Reported measurements

By experiment, one obtains for ZrS2 (octahedral coordination, P-3m1, 3 atoms per cell) a conventional cell volume of 67.51 Å³.

Measurements on Ba3CaSb2O9 (C2/c, 60 atoms per cell, 298 K, diffraction) yield a conventional cell volume of 925.2 Å³.

By experiment, one obtains for V3Ga (A15, Pm-3n, Z = 2) a conventional cell volume of 111.9 Å³.

Measurements on Dy2Pd2O7 (pyrochlore, Fd-3m, 88 atoms per cell) yield a conventional cell volume of 1047 Å³.

By experiment, one obtains for Cs3Ta2S11 (P21/c, 64 atoms per cell, 293 K, diffraction) a conventional cell volume of 1874 Å³.

By experiment, one obtains for Ti3AlC2 (P63/mmc, Z = 2, powder XRD) a conventional cell volume of 150.6 Å³.

Measurements on K3RhC6N6 (Pbcn, Z = 4, 296 K, diffraction) yield a conventional cell volume of 1207 Å³.

By experiment, one obtains for YbP (rock salt (NaCl type), Fm-3m, 8 atoms per cell, single crystal, 300 K, X-ray diffraction) a conventional cell volume of 170.2 Å³.

Measurements on C11H2F5N2O (P-1, 42 atoms per cell, 205 K, diffraction) yield a conventional cell volume of 470 Å³.

By experiment, one obtains for UOSe (tetragonal, P4/nmm, Z = 2) a conventional cell volume of 106.4 Å³.

By experiment, one obtains for Cu2ZnSnSe4 (stannite, I-42m, 16 atoms per cell, XRD) a conventional cell volume of 366.8 Å³.

By experiment, one obtains for Pb2NiWO6 (Fm-3m, Z = 4, cubic form) a conventional cell volume of 507.6 Å³.

By experiment, one obtains for PrGa2 (P6/mmm, Z = 1, diffraction) a conventional cell volume of 68.49 Å³.

Measurements on Ge (diamond, Fd-3m, 8 atoms per cell, 300 K) yield a conventional cell volume of 181.1 Å³.

By experiment, one obtains for C8H8BrNO2 (P21, 40 atoms per cell, 296 K, diffraction) a conventional cell volume of 438.8 Å³.

Measurements on Mg3Bi2 (anti-La2O3 type (D5_2), P-3m1, 5 atoms per cell) yield a conventional cell volume of 139.8 Å³.